First-principles data

full-Heusler Ga₂IrLi / revTPSS / density of states within about 0.2 eV of the Fermi level: 0.367 states/eV per atom / mean Fermi velocity: 8.450 10⁵ m/s
NbRuGa2 in I-4m2 / PBEsol / density of states within about 0.2 eV of the Fermi level: 0.520 states/eV per atom / mean Fermi velocity: 3.922 10⁵ m/s
CuZr in Cm / PBE / density of states within about 0.2 eV of the Fermi level: 0.994 states/eV per atom
AuCu3-type Ga₃Sc, keeping the ScAl₃ lattice / PBE / density of states within about 0.2 eV of the Fermi level: 0.437 states/eV per atom
TaCuNiAl in P4mm / PBEsol / density of states within about 0.2 eV of the Fermi level: 0.702 states/eV per atom / mean Fermi velocity: 4.528 10⁵ m/s / shear modulus (Hill average): 67.47 GPa / Young's modulus (Hill average): 180.1 GPa / elastic constant C11: 220.3 GPa / elastic constant C12: 171.6 GPa
delta′-NNb in P6₃/mmc, (0001) in-plane biaxial strain of +2% / r2SCAN / density of states within about 0.2 eV of the Fermi level: 0.196 states/eV per atom / mean Fermi velocity: 4.698 10⁵ m/s / Drude plasma energy (mean over directions): 3.285 eV / Drude plasma energy (in the basal plane): 3.056 eV / Drude plasma energy (along c): 3.702 eV / resistivity times mean free path, ρλ (mean over directions): 22.67 10⁻¹⁶ Ω m²; vs experiment: NNb (Fm-3m): plasma energy = 10.6 eV (film, ellipsometry), plasma energy = 7.17 eV (film, 295 K, Drude-Lorentz fit to published optical spectra)
Al in Fm-3m / PBE+D4 / density of states within about 0.2 eV of the Fermi level: 0.377 states/eV per atom / mean Fermi velocity: 14.84 10⁵ m/s / Drude plasma energy (mean over directions): 12.40 eV / resistivity times mean free path, ρλ (mean over directions): 5.063 10⁻¹⁶ Ω m²; vs experiment: plasma energy = 14.9 eV, product of resistivity and mean free path = 7.6 10⁻¹⁶ Ω m² (single crystal, by Fuchs' model, residual resistivity against thickness)
ordered GaP₀.₅As₀.₅ in R-3m / PBEsol / density of states within about 0.2 eV of the Fermi level: 0.459 states/eV per atom / mean Fermi velocity: 8.300 10⁵ m/s / Drude plasma energy (mean over directions): 7.893 eV / Drude plasma energy (in the basal plane): 7.884 eV / Drude plasma energy (along c): 7.909 eV / resistivity times mean free path, ρλ (mean over directions): 8.288 10⁻¹⁶ Ω m²